Ce3HoNa4S8 [R-3m, #166] by r2SCAN -> electron density of states mass 0.66 m_e, effective density of conduction states at 300 K 1.3e+19 per cm³, distance to the next conduction band of its spin 0.04 eV, distance to the conduction bottom of the other spin 0.15 eV, hole density of states mass 23 m_e, effective density of valence states at 300 K 2.8e+21 per cm³
PdSTe [P3m1, #156] by r2SCAN+rVV10 -> electrons per atom (filled shells, S 3p) 4.6, band centre from the Fermi level (filled shells, S 3p) -3.64 eV
AlCu5 [P-62m, #189] by r2SCAN -> bulk modulus 155 GPa
AuCu3Ga4La2 [P-4m2, #115] by r2SCAN -> electrons per atom (filled shells, La 5d) 2.2, band centre from the Fermi level (filled shells, La 5d) -2.31 eV, electrons per atom (filled shells, La 4f) 0.2, band centre from the Fermi level (filled shells, La 4f) -1.75 eV, electrons per atom (filled shells, Cu 3d) 9.7, band centre from the Fermi level (filled shells, Cu 3d) -3.19 eV
CsRbBa3IrTa3O13 [Amm2] by r2SCAN+rVV10 -> bulk modulus 115 GPa
3R-MoSe2 [R3m] by HSE06 -> theoretical least direct gap 1.89 eV, theoretical band gap with spin-orbit coupling 1.39 eV; vs lab value: MoSe2 (2H, P63/mmc): smallest direct gap = 1.6 eV; MoSe2 (R3m): optical gap = 1.54 eV (nanostructure, 1 layer, photoluminescence)
W5Mo7 [C2/m] by r2SCAN -> resistivity times mean free path along worst axis 8.54 ×10⁻¹⁶ Ω m²
As2Ga2Zn [R-3m, #166] by r2SCAN+rVV10 -> density 4.83 g/cm³, energy above competing phases 187 meV/atom, cohesive energy 2.94 eV/atom, states at Fermi level 0.04 per eV per atom
HfMoZn4 [F-43m] by r2SCAN -> permittivity at 633 nm (ε1) 7.8, permittivity at 633 nm (ε2) 21
Hf3O8Ti [P-1, #2] by r2SCAN -> highest mode slope 2.7 cm-1/GPa, highest mode Gruneisen parameter 0.60, bulk modulus 176 GPa
FLa4P3 [Cmmm, #65] by r2SCAN+rVV10 -> elastic constant (C44) 31.8 GPa, elastic constant (C55) 57.6 GPa, elastic constant (C66) 28.3 GPa
AlBi2O6Sc [P2_1/c, #14] by r2SCAN -> elastic constant (C46) -4.0 GPa
SrCa2S3 [P-3m1] by PET-OMAD-S (machine-learned potential) -> shear modulus (Hill average) 36.98 GPa, Young's modulus (Hill average) 91.07 GPa, elastic constant C11 102.0 GPa, elastic constant C12 29.69 GPa, elastic constant C13 37.10 GPa, elastic constant C33 97.09 GPa
Na15SnGe8P [Cmcm] by r2SCAN -> electrons per atom (filled shells, Ge 4p) 3.0, electrons per atom (filled shells, P 3p) 4.8, band centre from the valence band top (filled shells, P 3p) -1.68 eV
Al2InN6Y3 [C2/m, #12] by PBEsol -> mean electron effective mass 0.43 m_e
Ga5GeRu6 [Cmmm, #65] by r2SCAN -> absorption of a small sphere in water (400 to 700 nm) 17 μm²/μm³, absorption of a small sphere in water (700 to 1350 nm) 11 μm²/μm³
Mn2SSe3 [Pm, #6] by r2SCAN+rVV10 -> electrons per atom (filled shells, Mn 3d) 5.3, band centre from the Fermi level (filled shells, Mn 3d) -3.70 eV, electrons per atom (filled shells, Se 4p) 4.5, band centre from the Fermi level (filled shells, Se 4p) -3.25 eV, electrons per atom (filled shells, S 3p) 4.6, band centre from the Fermi level (filled shells, S 3p) -3.51 eV
silver oxalate (AgCO2) [P2_1/c, #14] by r2SCAN -> highest polar longitudinal frequency 1665 cm-1
In6Sn5Sr [Immm, #71] by r2SCAN -> field gradient Vzz (Sr) 0.67 ×10²¹ V/m², field gradient's asymmetry (Sr) 0.50, quadrupole coupling size (Sr) 4.92 MHz, highest NQR line (Sr) 0.804 MHz
NbO3Sr [P4/mbm, #127] by r2SCAN -> mean Bader charge (Sr) 1.63 e, mean Bader charge (Nb) 2.48 e, mean Bader charge (O) -1.37 e
alpha-manganese molybdate(010) surface, top layer 2 O (out of 6 O), then Mn, half a layer of Mo, 4 O (out of 6 O) and Mn2Mo2O4, from the bulk band edges by r2SCAN+U -> surface electron affinity 3.2 eV
C15H14ClN [Cc] by r2SCAN+rVV10 -> energy above hull 204 meV/atom, cohesive energy 5.02 eV/atom, density 1.33 g/cm³
glassy Si19C81 (at.%, 2.140 g/cm3) by r2SCAN+rVV10 (remark: a learned potential made the glass) -> harmonic heat capacity (500 K) 1.14 J/(g K), harmonic heat capacity (600 K) 1.25 J/(g K)
B2CoNiY [I-4m2, #119] by SevenNet-0 (machine-learned potential) (remark: without LO-TO splitting) -> highest zone-center phonon frequency 529 cm-1